DFT results

- Ba2LaTaO6 (space group R-3, no. 148), Mg incorporated on the Ba sublattice (Mg_Ba), 1 out of 6: DFT-HSE06 calculated widest band gap in the vicinity of the Fermi level 5.099 eV, calculated E_LUMO − E_HOMO 5.099 eV
- RaB2SnO6 (space group R-3), neutral B interstitial, 40-atom cell: PBEsol0 calculated widest band gap in the vicinity of the Fermi level 3.577 eV, net spin magnetisation per cell 1 μB, highest spin magnetic moment among all atomic sites 0.546 μB
- In2GaAl5N8 (space group Cm, no. 8), Y incorporated on the In sublattice (Y_In) (site 1 of 2), 1 out of 4: r2SCANh calculated widest band gap in the vicinity of the Fermi level 3.360 eV, calculated E_LUMO − E_HOMO 3.360 eV
- CuInAl4O8 (space group F-43m, no. 216), neutral O vacancy defect (v_O) (next to 3 Al and 1 Cu), periodic cell with 28 atoms: DFT-HSE06 calculated widest band gap in the vicinity of the Fermi level 2.332 eV, calculated E_LUMO − E_HOMO 2.332 eV
- orthorhombic CuGeO3 (space group Pmma): ωB97X (remark: not the ground state) calculated widest band gap in the vicinity of the Fermi level 8.402 eV, calculated E_LUMO − E_HOMO 8.402 eV, highest spin magnetic moment among all atomic sites 0.757 μB; vs experiment: optical gap 3.5 eV (roughly, at an unstated temperature, from the absorption edge)
- titanium(IV) oxide-II (space group Pbcn, no. 60), Re incorporated on the Ti sublattice (Re_Ti), 1 out of 8: vdW-DF-C09 (remark: doubtful) calculated widest band gap in the vicinity of the Fermi level 1.514 eV; vs experiment: TiO2 (Pbcn): band gap 3.18 eV (powder, nanostructure, valence-loss EELS and UV-VIS diffuse reflectance)
- Si7C4Ge3 (space group R3, no. 146), N incorporated on the C sublattice (N_C) (site 2 of 2), 25% N substitution: DFT-HSE06 calculated widest band gap in the vicinity of the Fermi level 1.022 eV, calculated E_LUMO − E_HOMO 0.000 eV
- Ag2ZnSnS4 (AZTS) (space group I-42m, no. 121), Ru incorporated on the Ag sublattice (Ru_Ag), 1 out of 10: DFT (LDA) (remark: doubtful: the run may have ended in a false, metastable or unconverged electronic or spin state) calculated widest band gap in the vicinity of the Fermi level 0.211 eV, calculated E_LUMO − E_HOMO 0.000 eV
- Sc2GaAlN4 (space group Pm, no. 6), neutral Al interstitial (Al_i), periodic cell with 32 atoms: DFT-HSE06 calculated widest band gap in the vicinity of the Fermi level 2.110 eV, calculated E_LUMO − E_HOMO 0.000 eV
- α-TeVO4: r2SCANh calculated widest band gap in the vicinity of the Fermi level 2.211 eV, calculated E_LUMO − E_HOMO 2.211 eV, highest spin magnetic moment among all atomic sites 0.816 μB
- GaAlS2Se (space group Cm, no. 8), Cd incorporated on the Al sublattice (Cd_Al), 1 out of 6: B1WC calculated widest band gap in the vicinity of the Fermi level 1.894 eV, calculated E_LUMO − E_HOMO 0.654 eV, net spin magnetisation per cell 1 μB, highest spin magnetic moment among all atomic sites 0.406 μB
- fergusonite LuNbO4 (space group C2/c), Re substituting for Lu, 1 in 4: DFT-HSE06 calculated widest band gap in the vicinity of the Fermi level 2.296 eV, calculated E_LUMO − E_HOMO 1.209 eV, net spin magnetisation per cell 2 μB
- LuGe2TaO8 (space group I-4, no. 82): vdW-DF-cx calculated widest band gap in the vicinity of the Fermi level 3.484 eV, calculated E_LUMO − E_HOMO 3.484 eV
- Cd3Hg3SeTe5 (space group Pmm2), neutral Hg vacancy (site 3 of 3), 24-atom cell: DFT-HSE06 (remark: doubtful: the run may have ended in a false, metastable or unconverged electronic or spin state) calculated widest band gap in the vicinity of the Fermi level 0.728 eV, calculated E_LUMO − E_HOMO 0.000 eV
- RbKS (space group Pnma), Na substituting for Rb, 1 in 8: TASK calculated widest band gap in the vicinity of the Fermi level 5.031 eV, calculated E_LUMO − E_HOMO 5.031 eV
- B3 magnesium selenide, Te incorporated on the Se sublattice (Te_Se), 1 out of 27: DFT-HSE06 calculated widest band gap in the vicinity of the Fermi level 3.442 eV, calculated E_LUMO − E_HOMO 3.442 eV; vs experiment: undoped MgSe (zincblende, F-43m): band gap 4.0 eV